Simulation summary

| formula | space group | case | theory | remark | result | lab value |
|---|---|---|---|---|---|---|
| TaN(10-11) (P-62m)/tetragonal BaO2(001) | - | - | r2SCAN+rVV10 | this method failed a lab check: work of separation | work of separation 4.24 J/m² | - |
| HfFe4Zr | F-43m | +2% uniaxial strain along [001], other dimensions held | PET-OMat-S (machine-learned potential) | - | energy relative to the unstrained cell 3.469 meV/atom; uniaxial stress, positive in tension 3.977 GPa | - |
| VFeRu | P-3m1 | - | r2SCAN | - | states at the Fermi level per eV per atom of its element (V 3d) 0.74; states at the Fermi level per eV per atom of its element (Fe 3d) 0.37; states at the Fermi level per eV per atom of its element (Ru 4d) 0.25 | - |
| Y2WO6 | P212121 | - | r2SCAN | signs depend on the cell's orientation | electrons' part of the Pockels coefficient (r52) 0.05 pm/V; electrons' part of the Pockels coefficient (r41) 0.05 pm/V; electrons' part of the Pockels coefficient (r63) 0.05 pm/V | - |
| C3H3BrO2 | Cmc2_1 | - | HSE06+BSE | - | binding energy of the lowest direct exciton 2.299 eV; energy of the lowest bright exciton 3.228 eV; onset of strong absorption (10 per μm) 3.091 eV | - |
| aluminum(III) oxide | R3m | - | r2SCAN | - | hole mass (in the ab plane) 1.7 m_e; hole mass (along c) 0.46 m_e | - |
| Ta2Se3 | P2_1/m | (100) plane strained biaxially by +0.75% | r2SCAN | - | lattice constant a 6.588 Å; lattice constant b 3.451 Å; lattice constant c 9.340 Å; density 9.683 g/cm³; mean distance to the nearest neighbour 2.576 Å; shortest distance from Se to its first shell of neighbours 2.512 Å | Ta2Se3 (P21/m): a = 6.495, b = 3.408, c = 9.206 Å (cell quoted from ICSD 42982, on the paper's own axes); unstrained Ta2Se3 (Mo2S3 type, P21/m): density = 10.04 g/cm³ (X-ray density, X-ray diffraction) |
| Ba2FeInO5 | Imma | - | r2SCAN+U | - | volume 16 Å³ per atom | - |
| YCo12B6 | R-3m | neutral missing Co atom, 18h position, fractional coordinates 0.09, 0.91, 0.37, under cobalt-rich conditions | r2SCAN | - | defect formation energy 1.5 eV | - |
| YScRuSi2 | I-4m2 | - | r2SCAN | - | electrons per atom (filled shells, Y 4d) 2.1; band centre from the Fermi level (filled shells, Y 4d) -2.45 eV; electrons per atom (filled shells, Sc 3d) 1.9; band centre from the Fermi level (filled shells, Sc 3d) -2.23 eV; electrons per atom (filled shells, Ru 4d) 7.5; band centre from the Fermi level (filled shells, Ru 4d) -2.19 eV | - |
| WPt6Ag | P4/mmm | - | r2SCAN | - | permittivity at 633 nm (ε1) -5.2; permittivity at 633 nm (ε2) 53 | - |
| GaAl4AsSb4 | R3m | - | r2SCAN | - | lattice constant a 4.304 Å; lattice constant c 52.62 Å; density 4.364 g/cm³; mean distance to the nearest neighbour 2.606 Å; shortest distance between two atoms 2.462 Å | - |
| LaYO2Se | P2_1/m | - | r2SCAN | - | electrons per atom (filled shells, La 5d) 1.3; band centre from the valence band top (filled shells, La 5d) -3.07 eV; electrons per atom (filled shells, La 4f) 0.2; band centre from the valence band top (filled shells, La 4f) -2.28 eV; electrons per atom (filled shells, Y 4d) 1.3; band centre from the valence band top (filled shells, Y 4d) -2.98 eV | - |
| RbCaFe4As4 | P4/mmm | - | r2SCAN | In frozen waves, with the same functional and other k-points, the mode nearest to the one at 94 cm⁻¹ lies at 105, so that frequency is doubtful | percent change of axes for 1 percent of volume (a) 0.25; percent change of axes for 1 percent of volume (c) 0.49 | - |
| Ta7GeCo4 | Immm | near configuration | HSE06 | doubtful: the average over energy may be far from the value at the Fermi level itself, and can even change the other way | density of states within about 0.4 eV of the Fermi level 0.605 states/eV per atom | - |
| double perovskite Sr2YOsO6(010) surface | - | O termination above O and Sr | r2SCAN | - | moment within spheres of topmost atoms (Os) 1.15 μB | - |
| Mg2RhZn6 | P42/mnm | - | r2SCAN | - | unscreened plasma energy of free electrons 6.05 eV; least unscreened plasma energy over polarisations 5.77 eV; lowest plasmon 13.41 eV; plasmonic quality −ε1/ε2 at 633 nm 0.72; sunlight absorbed by an opaque piece 28 %; daylight through a 10 nm film 21 % | - |
| Nb8C3N2 | C2/m | - | r2SCAN | - | plasma frequency 3.53 eV; rms Fermi velocity 4.36 ×10⁵ m/s; resistivity times mean free path 18.2 ×10⁻¹⁶ Ω m²; lowest plasma frequency 3.24 eV; highest plasma frequency 3.68 eV; resistivity times mean free path along best axis 16.8 ×10⁻¹⁶ Ω m² | - |
| Sc2V2GeSi | P4mm | neutral missing Sc atom (9-fold site), pure-element reservoirs, 24-atom supercell | PET-OMat-S (machine-learned potential) | - | defect formation energy 3.5 eV | - |
| K2PdF5 | P4/mmm | - | r2SCAN shifted to the HSE06 gap | - | refractive index at long wavelengths 1.83; electronic permittivity 3.35; refractive index at 589 nm 2.13; birefringence at long wavelengths 0.773; birefringence at 589 nm 1.392; onset of direct absorption at 1 per μm 2.82 eV | - |
| Ca2Mg2CuP3 | P6_3/mmc | conduction electrons | HSE06 with spin–orbit coupling | - | Seebeck coefficient at 900 K (doping 1e+18 per cm³) -630 μV/K; Seebeck coefficient at 900 K (doping 1e+19 per cm³) -442 μV/K; Seebeck coefficient at 900 K (doping 1e+20 per cm³) -250 μV/K; Seebeck coefficient at 900 K (doping 1e+21 per cm³) -103 μV/K | - |
| β-Ga2O3/β-Al0.75In0.5Ga0.75O3 heterojunction, pseudomorphic on β-Al1.25In0.5Ga0.25O3(−201) | - | - | a dielectric-dependent hybrid with spin–orbit coupling | - | electron barrier from the first layer into the second 0.252 eV; calculated first layer's gap 4.957 eV; calculated second layer's gap 4.985 eV | - |
| pyrite-type palladium difluoride(100) surface | - | slab: large | the study of adsorption in HSE06+D4 (starting from r2SCAN's structures) | - | adsorption energy of CO by HSE06+D4 -1.34 eV | - |
| NbV2Mo6 | P-1 | - | r2SCAN | - | permittivity at 633 nm (ε1) -3.2; permittivity at 633 nm (ε2) 29 | - |
| dihafnium sulfide | P6_3/mmc | - | HSE06 | - | calculated band gap 0.0 eV | - |
| ZnIn2ZrN4 | I-4 | - | r2SCAN+D3(BJ) | doubtful | hole mass (harmonic mean over directions) 1.784 m_e | - |
| Mo3Ni | Cmmm | - | MACE-MPA-0 (machine-learned potential) | - | lowest optical phonon at the zone centre (negative if imaginary) 74.12 cm⁻¹ | - |
| BaO(110) (rock salt type)–Ir(111) interface | - | - | r2SCAN+rVV10 | - | spacing 2.17 Å | - |
| Ag4Zn3In | Immm | - | r2SCAN | - | nearest neighbours (Ag–Zn) 2.68 Å; nearest neighbours (Zn–In) 2.80 Å | - |
| CuVSbO6 | Pc | temperature: 300 | Boltzmann equation in PET-OMat, on a structure that the potential relaxed and DFT didn't | - | mean width of the phonons, as a share of their frequency, at 300 K by the Boltzmann equation in a learned potential 2.99 %; share of the lattice thermal conductivity that is tunnelling between modes at 300 K by the Boltzmann equation in a learned potential 14.93 %; share of the heat-carrying phonons' scattering that is by four-phonon collisions at 300 K by the Boltzmann equation in a learned potential 7.2 %; free path beyond which half of the heat is carried at 300 K by the Boltzmann equation in a learned potential 21.3 nm | - |
| Ti2CoPdCu2Al2 | P-4m2 | - | r2SCAN | - | resistivity times mean free path along worst axis 30.2 ×10⁻¹⁶ Ω m² | - |
| C30H24N6 | P-1 | - | r2SCAN+rVV10 | - | energy of formation 0.1 eV per atom | - |